First-principles data

Rb2KAu3Bi2 (R-3m), +3% shear strain between [0001] and [11-20] by HSE06 -> average electron effective mass 0.38 m_e
Mg2AuAg (#123) by r2SCAN+SOC -> D(E) averaged from about 0.4 eV below to about 0.4 eV above EF 0.276 states/eV per atom
CsSmZnTe3 (#63), (001) face, terminated by a half layer of CsZnTe, with Te beneath by r2SCAN+rVV10 -> outward relaxation of surface Zn atoms relative to the slab center -0.41 angstrom, outward relaxation of surface Cs atoms relative to the slab center -0.48 angstrom, outward relaxation of surface Te atoms relative to the slab center 0.22 angstrom
ScRuGa5 (#123) by r²SCAN -> per-atom electron population of the occupied Sc(3d) states 2.1, DOS-weighted average of E − EF over occupied Sc 3d states -2.29 eV, per-atom electron population of the occupied Ru(4d) states 7.6, DOS-weighted average of E − EF over occupied Ru 4d states -2.54 eV, per-atom electron population of the occupied Ga(4s) states 1.1, DOS-weighted average of E − EF over occupied Ga 4s states -6.69 eV
M'-type yttrium tantalate, with r2SCAN cell and atomic positions by B3LYP -> calculated electronic band gap 6.01 eV [observed: optical gap 5.1 eV (at an unstated temperature, from absorption and luminescence, on a powder)]
EuPdAl4Si2 (#123) by r²SCAN -> interband ε2 averaged over 800–2500 nm 26
Sr3Al2SnO9 (#164) by HSE06 -> calculated electronic band gap 0.00 eV
a-Al0.5Si0.28Y0.12B0.1OxNy (N/(N+O) = 0.3) by r²SCAN (remark: a learned potential made the glass) -> static k value 8.47
orthorhombic Pd3B(010) on a hafnium oxide (210) (Pca2_1) substrate by r2SCAN+rVV10 -> shortest interatomic distance across the interface 2.17 angstrom, interfacial dipole 0.04 eV
LaSc(AsO4)2 (#164) by HSE06 -> electronic part of the relative permittivity (εel) 3.15, refr. index 1.78, optical birefringence 0.020, below-gap reflectance 0.078, electronic polarisability 17.5 Å³ per formula unit
K3Mn2Cl7 (#139) by r2SCAN+U+rVV10 -> me* in the ab plane 2.7 m_e
Ba2Lu2O5 (#46) by r²SCAN -> energy separation between the two highest valence bands 0.08 eV
Pb(SeO3)2 (#14), n-type conduction by HSE06 + spin-orbit coupling -> Seebeck coefficient (1e+18 cm⁻³ doping, 900 K) -667 μV/K, Seebeck coefficient (1e+19 cm⁻³ doping, 900 K) -469 μV/K, Seebeck coefficient (1e+20 cm⁻³ doping, 900 K) -274 μV/K, Seebeck coefficient (1e+21 cm⁻³ doping, 900 K) -100 μV/K
La2Ir (P42/mnm) by r²SCAN -> ħω_p (intraband, unscreened) 2.82 eV, minimum unscreened plasma energy over polarizations 2.54 eV, lowest plasmon excitation energy 10.72 eV, LSPR quality factor −ε′/ε″ (λ = 633 nm) 0.58, solar absorptance at zero transmittance 47 %, luminous transmittance T_lum for a 10 nm thin film 45 %
Ti2S (#194) by r²SCAN -> K0 133 GPa
Ag2InBS4 (#82) by PET-OMat-S (machine-learned potential) -> lowest zone-centre optic mode frequency (negative when imaginary) 35.45 cm-1, κl,avg (300 K) 0.679 W/mK, κL (⊥ c, 300 K) 0.691 W/mK, lattice thermal conductivity parallel to c (300 K) 0.655 W/mK, directionally averaged lattice thermal conductivity at 300 K without isotope scattering 0.683 W/mK
LiSr2Pb2 (#12) by r²SCAN -> NN Li–Pb separation 2.87 angstrom, NN Li–Sr separation 3.46 angstrom, NN Sr–Pb separation 3.48 angstrom
MgNiO3 (#148) by r2SCAN+U + spin-orbit coupling -> undoped electrical conductivity over relaxation time at 900 K 0.00021 ×10¹⁸ per Ω m s
Hf4GaBi (I422) by r²SCAN -> E_f -0.30 eV per atom
ThCoSn (#189) by r²SCAN -> interband ε2 averaged over 800–2500 nm 28
Ga2CrTe4 (P-3m1) by r2SCAN+rVV10 -> Cr-projected spin moment magnitude from a calculation with spin-orbit coupling 3.59 μ_B, total spin mag. moment incl. SO coupling 3.68 μB per formula unit
TaNb(PO4)3 (#161) by r²SCAN -> ΔE_hull 0.0 meV/atom, cohesive energy of the solid 6.09 eV per atom, mass density 3.79 g/cc, formation energy with SOC -2.638 eV per atom
MnAu6Ge (I4/mmm) by r²SCAN -> resistivity–mean free path product along the worst axis 17.0 ×10⁻¹⁶ Ω m², spin polarization of the current 14 %
ilmenite-type manganese titanate, T/K = 600 by r2SCAN+U -> phonon thermal conductivity along the a axis 4.5 W/mK, κ_lat (b axis) 4.5 W/mK, c-axis phonon thermal conductivity kph 3.7 W/mK
Cu2Au8Zn3 (#65) by r²SCAN -> interband part of Im ε(ω) at a photon energy of 3 eV 5.7, interband part of Im ε(ω) at a photon energy of 5 eV 4.2
C8H36N4O16P4 (#2) by r2SCAN+rVV10 -> average Bader volume per C atom 8.7 Å^3, average Bader volume per H atom 3.7 Å^3, average Bader volume per P atom 3.4 Å^3, average Bader volume per O atom 17.9 Å^3, average Bader volume per N atom 11.5 Å^3
MgZnGeSiP4 (#82) by r²SCAN -> average ε∞ 9.028, n_avg (long-wavelength limit, mean over directions) 3.005
NiV(BO3)2 (#2) by HSE06 -> calculated minimum vertical gap between the valence and conduction bands 2.86 eV
trirutile lithium hexafluorotitanate by r²SCAN -> first moment of the normalized lithium partial phonon density of states 329 cm-1, first moment of the normalized titanium partial phonon density of states 360 cm-1, first moment of the normalized fluorine partial phonon density of states 302 cm-1
PdZrF6 (R-3), at 300 K by r²SCAN -> κL along a in a single 100 nm grain 2.4 W/mK, b-axis κph within one 100 nm crystallite 2.4 W/mK, κL ∥ c (within one 100 nm grain) 3.3 W/mK
YBiNi2O6 (#146) by r2SCAN+U and HSE06 -> C11 259 GPa, C12 133 GPa, C13 101 GPa, C33 186 GPa, C44 76.8 GPa, C14 -5.2 GPa
hexagonal Ta2AlC(0001) on a cubic yttrium dodecaboride (111) substrate by r2SCAN+rVV10 -> interfacial work of separation 8.23 J/m², shortest interatomic distance across the interface 2.44 angstrom, contact potential Vc -0.747 eV